DFT results

With r2SCAN meta-GGA, we obtain for Pd$_9$Au$_2$Zn (space group P4/mmm, No. 123) an optical absorption per unit volume of a small spherical particle in water between 400 and 700 nm of 19 μm²/μm³ and an optical absorption per unit volume of a small spherical particle in water between 700 and 1350 nm of 3.9 μm²/μm³.

Calculations on chalcopyrite AgTlSe$_2$ (space group I$\bar{4}$2d, No. 122) with r2SCAN meta-GGA yield a volume of 29.3 Å³/atom. In the lab, AgTlSe2 (P-31m) shows a volume of 28.01 Å³/atom (diffraction).

Calculations on Nb$_3$Sb(PO$_4$)$_6$ (space group R3, No. 146) with r2SCAN meta-GGA (remark: signs depend on the cell's orientation) yield a piezoelectric polarisation per unit strain, e$_{11}$ of 0.19 C m⁻², a piezoelectric polarisation per unit strain, e$_{14}$ of 0.03 C m⁻², a piezoelectric polarisation per unit strain, e$_{15}$ of -0.13 C m⁻², a piezoelectric polarisation per unit strain, e$_{22}$ of -0.42 C m⁻², a piezoelectric polarisation per unit strain, e$_{31}$ of -0.19 C m⁻² and a piezoelectric polarisation per unit strain, e$_{33}$ of 0.00 C m⁻².

Calculations on RhPt$_5$ (space group Cmmm, No. 65) (+1.5% biaxial strain in the (010) plane) with MACE-MPA-0 (machine-learned potential) (remark: without LO-TO splitting) yield a highest-frequency Γ mode without LO–TO splitting of 183 cm⁻¹.

Calculations on a magnesium-on-silicon antisite in HT-clinoenstatite MgSiO$_3$ with r2SCAN with HSE06 band edges yield a transition level ε(2-/-) measured from the VBM of 3.21 eV and a transition level ε(2-/-) measured down from the CBM of 3.38 eV.

Calculations on CB electrons in AsOF (space group Cc, No. 9) with HSE06+SOC yield a peak τ-scaled power factor σS²/τ at 300 K of 22 ×10¹⁰ W/(m K² s), a peak τ-scaled power factor σS²/τ at 600 K of 51 ×10¹⁰ W/(m K² s) and a peak τ-scaled power factor σS²/τ at 900 K of 72 ×10¹⁰ W/(m K² s).

Calculations on Ba$_2$PdPt$_3$Bi$_4$ (space group P$\bar{4}$m2, No. 115) with r2SCAN+rVV10 yield a magnitude of the Pd quadrupole coupling constant of 13.7 MHz and a highest-frequency Pd NQR line of 4.11 MHz.

Calculations on SrLa$_2$Bi$_9$ (space group P4/mmm, No. 123) with r2SCAN+rVV10 yield an unscreened Drude ħω_p of 5.54 eV, a lowest of the three principal unscreened plasma energies of 4.93 eV, a lowest plasmon energy ħω_pl of 13.34 eV, a localised surface plasmon Q factor (−ε$_1$/ε$_2$) for 633 nm light of 0.79, a solar absorptivity of the opaque material of 28 % and a fraction of daylight transmitted by a 10-nm-thick film of 21 %.